DFT results

CsRbPdP2 (space group Cmcm), element: Rb by r²SCAN+rVV10 -> lowest phonon frequency among zone-center optical and cell-doubling modes (dispersion-corrected r2SCAN) 24 cm-1
HfWN (space group P3m1), on the lattice of HfWC by PBEsol -> computed band-gap energy 0.00 eV
L12 ScPt3 by r2SCAN -> atomic volume 15.7 Å³ per atom [experiment: volume = 15.45 Å³/atom (diffraction)]
NiV5N4 (space group P-6m2) by PBE -> rigidity modulus 108 GPa, modulus of elasticity 287 GPa
CaZn2P2 (space group P-3m1) by r²SCAN+rVV10 -> atomic volume 18.8 Å³ per atom [experiment: volume = 19.31 Å³/atom (diffraction)]
NiAs-type zirconium monotelluride (space group P6_3/mmc) by r²SCAN+rVV10 -> magnetic moment per atom 0.00 μ_B/atom
CsCu2F7 (space group Cmmm) by r2SCAN -> atomic volume 14.3 Å³ per atom
lead bismuth oxybromide (PbBiO2Br) (space group Cmcm) by HSE06 (remark: without LO-TO splitting) -> ω_max(Γ) 538 cm-1
ThIr3P (space group I4mm) by PBEsol -> magnetic moment per atom 0.00 μ_B/atom
BaCuSe2 (space group Cmce) by HSE06 -> computed direct band gap 0.85 eV
hexagonal chromium disilicide by LDA -> atomic volume 11.3 Å³ per atom [experiment: volume = 12.02 Å³/atom (diffraction)]
B6P (space group R-3m) by WC -> computed smallest valence-to-conduction band gap at the same k-point 2.444 eV